First-principles data

With r2SCAN meta-GGA, we obtain for PrNiGe (P63/mmc) (no spin) (remark: 4f levels left out) a theoretical band gap of 0.00 eV. With SCAN, we obtain for La2TaNbO8 (C2) (-1.6% biaxial strain in the (100) plane) a theoretical band gap of 4.23 eV. With r2SCAN meta-GGA, we obtain for AgTi8P4S8 (R-3m) a theoretical band gap of 0.00 eV. With DFT-LDA, we obtain for Rb<sub>4</sub>I<sub>3</sub>BrF<sub>4</sub> (Amm2) (under uniaxial strain of +1.5% in the [001] direction, other dimensions fixed) a theoretical band gap of 1.29 eV. Calculations on RuS<sub>3</sub>Cl<sub>8</sub> (P-1) with HSE06 hybrid DFT yield a theoretical band gap of 3.13 eV. With HSE06 hybrid DFT, we obtain for ordered W<sub>0.5</sub>Mo<sub>0.5</sub>O<sub>3</sub> (P2<sub>1</sub>/c) a theoretical band gap of 2.88 eV. With r2SCAN meta-GGA, we obtain for TlCuMnTeSe<sub>2</sub> (P2<sub>1</sub>/m) a theoretical band gap of 0.00 eV. In experiments on unstrained SrNi2P2 (phase not stated), the band gap is 0 eV (a metal, no gap). Calculations on SrNi<sub>2</sub>P<sub>2</sub> (I4/mmm) (+2.4% equibiaxial strain in (110), other strain components zero) with HSE06 hybrid DFT yield a theoretical band gap of 0.00 eV. With r2SCAN0, we obtain for In<sub>2</sub>Al<sub>4</sub>As<sub>5</sub>Sb (P3m1) ((0001) in-plane biaxial strain of +0.5%) a theoretical band gap of 2.08 eV. With HSE06 hybrid DFT, we obtain for In<sub>2</sub>GaAl<sub>2</sub>N<sub>5</sub> (I-4m2) a theoretical band gap of 2.17 eV. In the lab, TlSbSe2 (monoclinic, P21) shows a band gap of 0.82 eV (single crystal). With r2SCAN+rVV10, we obtain for TlSbSe<sub>2</sub> (P2<sub>1</sub>/c) a theoretical band gap of 0.97 eV. With r2SCAN+D3(BJ), we obtain for C<sub>6</sub>F<sub>15</sub>P (R-3) (3 GPa) a theoretical band gap of 5.12 eV. Calculations on Al4AsSb3 (I-42m) with r2SCAN meta-GGA yield a theoretical band gap of 1.40 eV. With HSE06 hybrid DFT, we obtain for FrK2As (P-3m1) a theoretical band gap of 0.45 eV. With GW (G₀W₀@r2SCAN), we obtain for CdZn<sub>2</sub>Te<sub>3</sub> (Cc) a theoretical band gap of 2.22 eV. Calculations on Ta<sub>3</sub>Cr<sub>3</sub>N (Fd-3m) with r2SCAN meta-GGA yield a theoretical band gap of 0.00 eV. Experimentally, unstrained GaTaO4 (P2/c) has a band gap of 4.61 eV (powder, diffuse reflectance). With B3LYP, we obtain for wolframite-type gallium tantalate (+2.4% equibiaxial strain in (001), other strain components zero) a theoretical band gap of 5.23 eV. With HSE06 hybrid DFT, we obtain for AgCO<sub>2</sub>N<sub>6</sub> (P2/c) a theoretical band gap of 3.50 eV. Calculations on strontium peroxide (C2/c) with HSE06 hybrid DFT yield a theoretical band gap of 5.10 eV. With HSE06 hybrid DFT, we obtain for PbFCl-type calcium hydride chloride (P4/nmm) a theoretical band gap of 4.97 eV. With vdW-DF2, we obtain for Zr3SiO8 (I-42m) a theoretical band gap of 3.87 eV. Calculations on LaAlTe2 (Pm) (-1.2% uniaxial strain along [001]) with DFT-LDA yield a theoretical band gap of 0.31 eV. With r2SCAN meta-GGA, we obtain for RbTiCdAs<sub>2</sub> (I-4m2) a theoretical band gap of 0.00 eV. In the lab, Hf0.5Ti0.5O2 (orthorhombic, Pbcn) shows an optical gap of 3.42 eV (nanostructure, nanocrystalline sputtered film, allowed indirect transition, optical transmission). Calculations on ordered Hf<sub>0.5</sub>Ti<sub>0.5</sub>O<sub>2</sub> (P2/c) with HSEsol yield a theoretical band gap of 4.87 eV. Calculations on washing soda (Na<sub>2</sub>CO<sub>3</sub>·10H<sub>2</sub>O) with HSE06 hybrid DFT yield a theoretical band gap of 6.35 eV. With DD-PBE0, we obtain for K2NiF4-type Rb<sub>2</sub>MgF<sub>4</sub> (I4/mmm) (uniaxially strained by +1% along [100]) (remark: doubtful: the differences between the cells may be largely numerical noise or rounding) a theoretical band gap of 11.93 eV. Calculations on Pb2ThF8 (C2/m) with HSE06 hybrid DFT yield a theoretical band gap of 6.52 eV. Calculations on Na<sub>2</sub>AgZnF<sub>8</sub> (P-1) with r2SCAN meta-GGA yield a theoretical band gap of 0.88 eV. With HSE06 hybrid DFT, we obtain for the Ba<sub>3</sub>Sr<sub>2</sub>Pd (100) surface (Immm) (8.7 Å thick film) a theoretical band gap of 0.00 eV. Calculations on Al<sub>3</sub>Y<sub>3</sub>AgCuHg (P-6) with DFT (PBEsol) yield a theoretical band gap of 0.00 eV. With r2SCAN+rVV10, we obtain for Ba2BiCdO6 (Fm-3m) a theoretical band gap of 0.00 eV. With HSE06 hybrid DFT, we obtain for BiCrO<sub>4</sub> (P2/c) a theoretical band gap of 0.79 eV.